Computed values

When As$_3$Ge$_4$HfSeTa$_3$ in P4mm, no. 99 is calculated with DFT-r2SCAN, the formation energy from the elements is -0.53 eV per atom. We ran DFT-r2SCAN on a Tl/ZnS (110) stack and found that its interfacial energy is 0.41 J/m2. When PbPd$_5$ in R32, no. 155 is calculated with DFT-PBEsol, the lowest optical phonon frequency at Γ (imaginary shown as negative) is 68.24 cm⁻¹. When Fm-3m SrSe(100) on Pnma SrCaSn(001), fit 2 is calculated with r2SCAN+rVV10 with HSE06 band edges, the E$_v$(SrSe) - E$_v$(SrCaSn) is -2.51 eV and the E$_c$(SrSe) - E$_c$(SrCaSn) is -0.186 eV. When Au$_3$MgMnSn in R3m, no. 160 is calculated with DFT-PBEsol (remark: not the ground state), the formation energy from the elements is -0.08 eV per atom. We ran DFT-HSE06 on BaTiSe$_3$ (barium titanium selenide) in Cc, no. 9 and found that its computed min. direct gap is 0.60 eV, its computed SOC-corrected band gap is 0.61 eV and its computed smallest direct gap including spin–orbit coupling (SOC) is 0.61 eV. In the lab, BaTiSe3 (P31c) shows a band gap of 0.2 eV (lowest absorption edge in polarised infrared transmission). We ran DFT-r2SCAN on Ni5SnSb in P4/mmm and found that its Fermi-level density of states is 0.50 per eV per atom. When C$_2$LaLiN$_4$ in P2$_1$/m, no. 11 (at 600 K) is calculated with DFT-r2SCAN, the median heat-carrier MFP is 6.7 nm, the median speed of heat-carrying phonons is 2.8 km/s and the median lifetime of heat-carrying phonons is 2.3 ps. When GaNb$_6$W in Pm$\bar{3}$, no. 200 is calculated with DFT-r2SCAN, the mean Bader charge on niobium atoms is 0.38 e, the mean Bader charge on tungsten atoms is -1.26 e and the mean Bader charge on gallium atoms is -1.00 e. When O$_9$P$_3$RbZn in R32, no. 155 is calculated with DFT-r2SCAN (remark: has imaginary modes), the most negative vibrational frequency of the lattice is -81 cm⁻¹, the maximum phonon frequency is 1340 cm⁻¹ and the maximum longitudinal phonon frequency at the Gamma point is 1324 cm⁻¹. We ran r2SCAN+U on ZnNiFe4O8 in R3m and found that its per-axis rms displacement of Zn atoms from equilibrium at 0 K is 0.040 Å, its per-axis rms displacement of Ni atoms from equilibrium at 0 K is 0.038 Å, its per-axis rms displacement of Fe atoms from equilibrium at 0 K is 0.039 Å and its per-axis rms displacement of O atoms from equilibrium at 0 K is 0.052 Å. We ran r2SCAN+rVV10 and r2SCAN on AsGaGeSe in P3m1, no. 156 and found that its wavenumber of the most intense Raman band is 136 cm⁻¹, its area fraction of the most intense Raman line in per cent is 56, its scattering efficiency of the strongest Raman-active phonon is 9500 ×10⁻⁹ per cm per sr, its Raman efficiency summed over all modes is 17000 ×10⁻⁹ per cm per sr and its isotropic average of the electronic dielectric tensor is 9.14.